Calculated properties

With GGA-PBEsol, we obtain for Al2GaN3 (P3m1) (+2% biaxial strain in the (0001) plane) (remark: without LO-TO splitting) a highest zone-center phonon of 757 cm⁻¹.

Calculations on InBaI3 (Pnma) with PBEsol ΔSCF, scaled to measurement yield an estimated energy of Ce³⁺'s lowest 4f-5d absorption of 3.44 eV.

Calculations on C32H30Cu2N6O6 (P-1) with r2SCAN+rVV10 yield an elastic constant (C44) of 16.5 GPa, an elastic constant (C55) of 6.8 GPa, an elastic constant (C66) of 6.2 GPa, an elastic constant (C14) of 0.7 GPa, an elastic constant (C15) of -0.3 GPa and an elastic constant (C16) of 1.4 GPa.

With r²SCAN, we obtain for ScTi2Mn (P4/nmm) a density of 4.36 g/cm³, an energy above competing phases of 4 meV/atom, a cohesive energy of 4.21 eV/atom and a states at Fermi level of 0.43 per eV per atom.

With r²SCAN, we obtain for Ru3Hf3GeAs2 (P-62m) a mean Bader charge (Hf) of 1.66 e, a mean Bader charge (Ru) of -0.73 e, a mean Bader charge (Ge) of -0.27 e and a mean Bader charge (As) of -1.27 e.

With GGA-PBEsol, we obtain for MgSc2Fe (P4/mmm) (remark: without LO-TO splitting) a highest zone-center phonon of 284 cm⁻¹.

With GGA-PBEsol, we obtain for Pt6Ti2B (Fm-3m) a formation energy of -0.59 eV per atom.

Calculations on Rh5TiMg2B2 (P4/mbm) with r²SCAN yield a field gradient Vzz (Mg) of -0.30 ×10²¹ V/m², a field gradient's asymmetry (Mg) of 0.20, a quadrupole coupling size (Mg) of 1.43 MHz, a highest NQR line (Mg) of 0.426 MHz, a field gradient Vzz (Ti) of -2.66 ×10²¹ V/m² and a field gradient's asymmetry (Ti) of 0.00.